We ran MS2 on c-BAs (+1.6% biaxial strain parallel to (111), zero out-of-plane strain) and found that its theoretical bandgap is 1.50 eV. In experiments on unstrained BAs (cubic (zinc blende), F-43m), the band gap is 1.82 eV (single crystal, 300 K, UV-visible absorption).

We ran r2SCAN+rVV10 on Sr3PbSe4 (#221) and found that its hole effective mass in the heaviest direction is 0.20 m0, its splitting between the top two valence bands at the VBM is 1.10 eV, its minimum energy separation to the next conduction band for states near the CBM is 0.00 eV, its minimum energy spacing between the highest and second-highest valence bands near the band edge is 0.98 eV, its absolute CBM offset between spin channels is 0.00 eV and its absolute VBM offset between spin channels is 0.00 eV.

When KMo2F7 (#5) is calculated with r2SCAN+U, the largest atomic magnetic moment is 1.59 μB, the magnetization is 0.00 T and the FM stabilisation energy against the most favourable competing order is -27 meV per magnetic atom.

We ran DFT-PBEsol on WTiGe2Si2 (#99) and found that its bulk modulus B is 169 GPa.

When NV⁻ in 3C-SiC with cap Sn at (−2, −2, +2)% strain is calculated with r2SCAN, the zero-phonon line is 1.384 eV, the radiative lifetime is 29.7 ns and the Stark difference dipole along z is 0.447 D.

When (C4H8O2)(Cl2) (#12) is calculated with DFT-r2SCAN, the mass per unit volume is 1.54 g/cm³, the energy above the convex hull of competing phases is 311 meV/atom and the E_coh is 3.90 eV/atom.

We ran Boltzmann equation in r2SCAN on xenotime-type LaPO4 (temperature: 300) and found that its direction-averaged lattice contribution to the thermal conductivity at room temperature from Boltzmann transport theory at the r2SCAN level is 10.83 W m⁻¹ K⁻¹. As measured, LaPO4 (P21/c) has a thermal conductivity of 3.61 W/(m K) (polycrystal, 298 K, from thermal diffusivity).

We ran DFT-r2SCAN on LiGe (#107) and found that its spin polarization P of the electric current (P < 0 for minority spin) is 0.0 %.

We ran DFT-r2SCAN on LuCu4In (F-43m) and found that its net spin moment is 0.00 μB per atom.

We ran DFT-HSE06 on Ca2OF2 (#164) and found that its theoretical smallest direct gap is 6.70 eV.

When ZnAlS2Br (#156) is calculated with r2SCAN+rVV10, the mass per unit volume is 3.54 g/cm³, the energy above the convex hull of competing phases is 136 meV/atom and the E_coh is 3.64 eV/atom.

When wurtzite MgSe is calculated with PBE+D3(BJ), the conduction-band effective mass is 0.20 m0.